{"formula": "NbZnF₆", "sg": "No. 148", "xc": "PET-MAD-S 1.6 (machine-learned potential)", "ΔH_f [eV per atom]": -2.97}
{"formula": "Mn₂Nb", "sg": "No. 194", "xc": "DFT (r2SCAN)", "ΔH_f [eV per atom]": -0.06, "observed": "formation enthalpy -45.2 kJ/mol (at 298 K, by drop calorimetry)"}
{"formula": "KEuPd4", "sg": "F-43m", "xc": "DFT (r2SCAN)", "ΔH_f [eV per atom]": -0.43}
{"formula": "AlAuHf", "sg": "No. 187", "xc": "GAM", "ΔH_f [eV per atom]": -0.32}
{"formula": "BiPbSe₂F", "sg": "No. 129", "xc": "MS2", "remark": "doubtful: it includes the strain energy of another functional's geometry", "ΔH_f [eV per atom]": -0.97}
{"formula": "TlHHfF₆", "sg": "No. 1", "xc": "SevenNet-0 (machine-learned potential)", "ΔH_f [eV per atom]": -2.86}
{"formula": "ZnCdPdSc", "sg": "No. 216", "xc": "LAK", "ΔH_f [eV per atom]": -0.37}
{"formula": "Sn₈Mg₈Sb₁₅P", "sg": "No. 5", "xc": "HSEsol", "ΔH_f [eV per atom]": -0.19}
{"formula": "ScMgGe₂", "sg": "No. 123", "xc": "DFT (r2SCAN)", "ΔH_f [eV per atom]": -0.44}
{"formula": "Ba3Sn2O7", "sg": "I4/mmm", "xc": "DFT (r2SCAN)", "ΔH_f [eV per atom]": -2.55}
{"formula": "K2HfTeSe2", "sg": "Cmcm", "xc": "r2SCAN+rVV10", "ΔH_f [eV per atom]": -1.44}
{"formula": "CuBe2GaS4", "sg": "I-42m", "xc": "DFT (r2SCAN)", "ΔH_f [eV per atom]": -0.94}
{"formula": "TaTiF", "sg": "No. 8", "xc": "r2SCAN+rVV10", "ΔH_f [eV per atom]": -1.61}
{"formula": "Zn₂Ba₂P₃", "sg": "No. 12", "xc": "r2SCAN+rVV10", "ΔH_f [eV per atom]": -0.94}
{"formula": "MnP-type PtGe", "sg": "No. 62", "xc": "DFT (r2SCAN)", "ΔH_f [eV per atom]": -0.48, "observed": "formation enthalpy -90.79 kJ/mol (direct synthesis calorimetry)"}
{"formula": "FeCrSc", "sg": "No. 12", "xc": "DFT (r2SCAN)", "ΔH_f [eV per atom]": 0.04}
{"formula": "GaNaS₂", "sg": "No. 122", "xc": "rVV10", "remark": "doubtful: it includes the strain energy of another functional's geometry", "ΔH_f [eV per atom]": -1.07}
{"formula": "Ta₃HfLaCa₃O₁₄", "sg": "No. 166", "xc": "DFT (r2SCAN)", "ΔH_f [eV per atom]": -3.46}
{"formula": "La4Ga2O", "sg": "I4/mmm", "xc": "DFT (r2SCAN)", "ΔH_f [eV per atom]": -1.23}
{"formula": "Cu₃Pd", "sg": "No. 63", "xc": "DFT (r2SCAN)", "ΔH_f [eV per atom]": -0.06}
{"formula": "InClBr₂", "sg": "No. 1", "xc": "HSE06+D3(BJ)", "ΔH_f [eV per atom]": -1.22}
{"formula": "BiSnPtIr₂Hf₂ScTe", "sg": "No. 8", "xc": "DFT (r2SCAN)", "ΔH_f [eV per atom]": -0.94}
{"formula": "CoP2", "sg": "P21/c", "xc": "revPBE+D3", "ΔH_f [eV per atom]": -0.70}
{"formula": "half-Heusler CoNbSb", "xc": "DFT (PBEsol)", "ΔH_f [eV per atom]": -0.26}
{"formula": "Pd₄RhFe₄", "sg": "No. 139", "xc": "BLYP", "remark": "doubtful: it includes the strain energy of another functional's geometry", "ΔH_f [eV per atom]": -0.01}
{"formula": "M-TaYO₄", "xc": "MACE-MPA-0 (machine-learned potential)", "ΔH_f [eV per atom]": -3.43, "observed": "formation enthalpy -2067 kJ/mol (powder, 298 K, oxide melt solution calorimetry)"}
{"formula": "CaMg3GeN4", "sg": "Cm", "xc": "DFT (r2SCAN)", "ΔH_f [eV per atom]": -0.85}
{"formula": "Mn₃Ti₅", "sg": "No. 123", "xc": "DFT (PBEsol)", "ΔH_f [eV per atom]": -0.22}
{"formula": "V₅TiSb₂", "sg": "No. 115", "xc": "DFT (PBEsol)", "ΔH_f [eV per atom]": -0.27}
{"formula": "Ti2RuO", "sg": "Cmcm", "xc": "DFT (r2SCAN)", "ΔH_f [eV per atom]": -1.74}
{"formula": "Sr2Pd3Ag", "sg": "P63/mmc", "xc": "DFT (r2SCAN)", "ΔH_f [eV per atom]": -0.55}
{"formula": "CeCaNaCl₆", "sg": "No. 163", "xc": "r2SCAN+U", "ΔH_f [eV per atom]": -2.54}